Computed values

Within r2SCAN+U, CaMo3O(PO4)3 (space group P2_1/m) is found to have a magnetic moment per atom of 0.15 μ_B/atom.
Ti6Fe5Co (space group Cmmm) was studied in DFT (r2SCAN), where its magnetic moment per atom equals 0.09 μ_B/atom.
Experimentally, unstrained Fe2CoGe (F-43m) has a saturation moment per atom of 1.35 μB (polycrystal, 5 K, SQUID magnetometry at 5 T). Fe2CoGe (space group P4/mmm) (+1% biaxial strain in the (100) plane, other dimensions held) was studied in optB88-vdW, where its magnetic moment per atom equals 1.32 μ_B/atom.
NaLiCuF6 (space group P312) was studied in hybrid DFT (HSE06), where its magnetic moment per atom equals 0.11 μ_B/atom.
Within DFT (r2SCAN), Sc2VCo3 (space group P6_3/mmc) is found to have a magnetic moment per atom of 0.00 μ_B/atom.
Cu6ZnSn (space group P-1) was studied in DFT (r2SCAN), where its magnetic moment per atom equals 0.00 μ_B/atom.
Within DFT (r2SCAN), Zr5Co2Pt (space group I4/mcm) is found to have a magnetic moment per atom of 0.00 μ_B/atom.
Within DFT (r2SCAN), Ba7Th(BO3)6 (space group R-3) is found to have a magnetic moment per atom of 0.00 μ_B/atom.
Within DFT (r2SCAN), Mo2MnFe3 (space group P63/mmc) is found to have a magnetic moment per atom of 0.57 μ_B/atom.
C12H16Cl2N4Ni (space group P2_1/c) was studied in r2SCAN+rVV10, where its magnetic moment per atom equals 0.06 μ_B/atom.
PbMn2F6 (space group P-31m) (spins ferromagnetic) was studied in PBEsol0, where its magnetic moment per atom equals 1.11 μ_B/atom.
Within r2SCAN+U, ZnCoPdO4 (space group Imma) is found to have a magnetic moment per atom of 0.00 μ_B/atom.
Measurements on VBO3 (R-3c) find a net moment of 0.362 μB/atom (from static magnetisation). calcite-type vanadium borate was studied in r2SCAN+U, where its magnetic moment per atom equals 0.40 μ_B/atom.
Within DFT (r2SCAN), dicobalt germanide (space group P4/nmm) is found to have a magnetic moment per atom of 0.82 μ_B/atom.
Within DFT (r2SCAN), TmCrGe (space group Pnma) (remark: 4f moments left out) is found to have a magnetic moment per atom of 0.00 μ_B/atom.
Within DFT (r2SCAN), FeRhCu (space group I4mm) is found to have a magnetic moment per atom of 1.34 μ_B/atom.